Within r2SCAN, Rh5InAl4 (P4/mmm) is found to have a volume of 13.9 A^3/atom.
CoGaTaS5 (P3m1) was studied in r2SCAN+rVV10, where its volume equals 18.3 A^3/atom.
ordered Zr2Te2.5S0.5 (C2/m) (+3% biaxial strain in the (010) plane) was studied in PBEsol, where its volume equals 26.5 A^3/atom.
Na2TlGaSe4 (I-42m) was studied in r2SCAN+rVV10, where its volume equals 24.1 A^3/atom.
Within PET-OMat-S+D3(BJ) (machine-learned potential), TeAsI (P2_1/m) (+1.2% biaxial strain in the (100) plane) is found to have a volume of 32.5 A^3/atom.
Within PBEsol, ZrV2C (Cmcm) (-2.4% biaxial strain in the (010) plane) is found to have a volume of 12.2 A^3/atom.
Within EAM (force field), TiCu2Al (Fm-3m) (+1.5% uniaxial strain along [110]) is found to have a volume of 14.5 A^3/atom. Measurements on unstrained TiCu2Al (Fm-3m) find a volume of 13.66 Å³/atom (diffraction).
CsBeVS3 (Cmcm) was studied in HSE06, where its volume equals 22.2 A^3/atom.
BaZnGaSi2 (I-4m2) was studied in PET-MAD-S 1.6 (machine-learned potential), where its volume equals 20.7 A^3/atom.
Within r2SCAN, AgInSe2 (R-3m) (-1.5% uniaxial strain along [1-100]) is found to have a volume of 22.4 A^3/atom. As measured, unstrained AgInSe2 (I-42d) has a volume of 27.00 Å³/atom (diffraction).
fluorite-type GeO2 was studied in SCAN+rVV10, where its volume equals 8.9 A^3/atom. Measurements on GeO2 (P42/mnm) find a volume of 9.26 Å³/atom (diffraction).
YCuPO (P4/nmm) was studied in r2SCAN, where its volume equals 15.3 A^3/atom.
Nb5MoSn2 (P-4m2) was studied in r2SCAN, where its volume equals 18.2 A^3/atom.
Within r2SCAN, Th3PuN6 (P-1) is found to have a volume of 17.1 A^3/atom.
Within PBEsol, Ti2Nb2C3 (C2/m) is found to have a volume of 11.8 A^3/atom.
MoPd2 (I4/mmm) was studied in r2SCAN, where its volume equals 15.0 A^3/atom.
TaAlGe (Fdd2) was studied in r2SCAN, where its volume equals 16.0 A^3/atom.
Within PBEsol, As6WO12 (R-3) is found to have a volume of 14.5 A^3/atom.
Within r2SCAN, La12Ni6In (Im-3) is found to have a volume of 28.1 A^3/atom.
Hf2SnSSe5 (P3m1) (+2.4% uniaxial strain along [11-20]) was studied in PET-OMAD-S+D3(BJ) (machine-learned potential), where its volume equals 23.0 A^3/atom.
Within PET-OMat-S (machine-learned potential), Mn3VRh4 (Im-3m) is found to have a volume of 14.0 A^3/atom.
Within r2SCAN+D3(BJ), Ga8Se5S3 (P3m1) (at 1 GPa) is found to have a volume of 22.7 A^3/atom.
Sr2Ru2CP2 (C2/m) was studied in r2SCAN, where its volume equals 19.0 A^3/atom.
Within r2SCANh, Sr4Sn3O10 (Cmce) is found to have a volume of 15.1 A^3/atom.